Computed values

1. Cs2Ac2Ti3O10 (I4/mmm): r2SCAN meta-GGA electron effective mass 0.72 m₀
2. (100)-oriented Hf₅N₄ surface (I4/m), 7.1 Å thick film: GGA-PBEsol vacuum work function 2.81 eV
3. Ca₂CdI₂Br₄ (C2/m): SevenNet-l3i5+D3(BJ) (machine-learned potential) V/N 33.6 Å³ per atom
4. Sr₄SSe₃ (P4/mmm): DFT-LDA V/N 28.1 Å³ per atom
5. Mn2O3 (C2/c): r2SCAN+U bulk modulus K 160 GPa; vs observed: Mn2O3 (Ia-3): bulk modulus 169.1 GPa (powder, synchrotron X-ray diffraction in a diamond anvil cell)
6. ceria (CeO2) (Fm-3m): r2SCAN meta-GGA valence band edge slope dE_v/dT at room temperature with fixed lattice parameters 0.19 meV/K, zero-point renormalization of the valence band maximum at fixed lattice parameters 143 meV, valence band edge shift at room temperature (fixed lattice) 170 meV
7. TiNi₂Ga in contact with 3C-SiC (100): r2SCAN meta-GGA interface energy E_int 1.04 J m-2
8. YZnSn (P6₃/mmc), conduction electrons: HSE06 + spin-orbit coupling maximum PF/τ at 900 K 11 ×10¹⁰ W/(m K² s)
9. Ni₈BAs₂ (C2/m): r2SCAN meta-GGA absorptive part of the interband relative permittivity at 0.5 eV 57, absorptive part of the interband relative permittivity at 0.75 eV 49, absorptive part of the interband relative permittivity at 1 eV 40, absorptive part of the interband relative permittivity at 1.25 eV 30, absorptive part of the interband relative permittivity at 1.5 eV 26, absorptive part of the interband relative permittivity at 2 eV 18
10. LuOI (P4/nmm), temperature: 600 K: r2SCAN+rVV10 ω at 50% κ_ph accumulation 62 cm^-1, ω at 90% κ_ph accumulation 446 cm^-1
11. Ba₂Ag₅AmS₆ (C2/m): r2SCAN meta-GGA DOS at the Fermi level (SOC included) 0.18 per eV per atom
12. Y2O3, Cl migration by the vacancy mechanism, bixbyite, on O's site, paired with a vacancy of O, charge +1: RPA+ on HSE06's orbitals (remark: At the highest saddle the closed shell isn't the lowest electronic state; If the spin changes on the way, to 2 unpaired electrons, the barrier in r2SCAN could be as low as 2.29 eV; this method missed its lab check) migration energy E_m for 3D transport 2.49 eV
13. K2NHS2O6 (C2/c): r2SCAN meta-GGA V_zz at the K nucleus -1.23 ×10²¹ V/m², asymmetry parameter of the electric field gradient at K 0.52, unsigned quadrupole coupling constant (QCC) of K 1.79 MHz, highest ν_NQR(K) 0.934 MHz, V_zz at the N nucleus -12.4 ×10²¹ V/m², asymmetry parameter of the electric field gradient at N 0.26
14. Cs₂Zn₂Sb₄Te₉ (C2/m): HSEsol calculated E_g (direct) 1.04 eV, calculated band gap in the presence of spin-orbit coupling 0.85 eV, theoretical density 5.58 g/cm³, energy above the lowest-energy combination of other phases 33 meV atom⁻¹
15. CoRhAs (Pnma): r2SCAN meta-GGA modulus of rigidity (G) 63.0 GPa, Young's modulus of elasticity 171 GPa, lateral contraction ratio ν 0.36, theoretical density 10.1 g/cm³, bulk modulus B 201 GPa, universal elastic anisotropy index 0.41
16. wurtzite GaN (P63mc), Al on Ga's site next to Ca on Ga's site: r2SCAN meta-GGA lowest energy found at a separation of 4.5 Å relative to the nearest-neighbor pair (charge state -1) 0.04 eV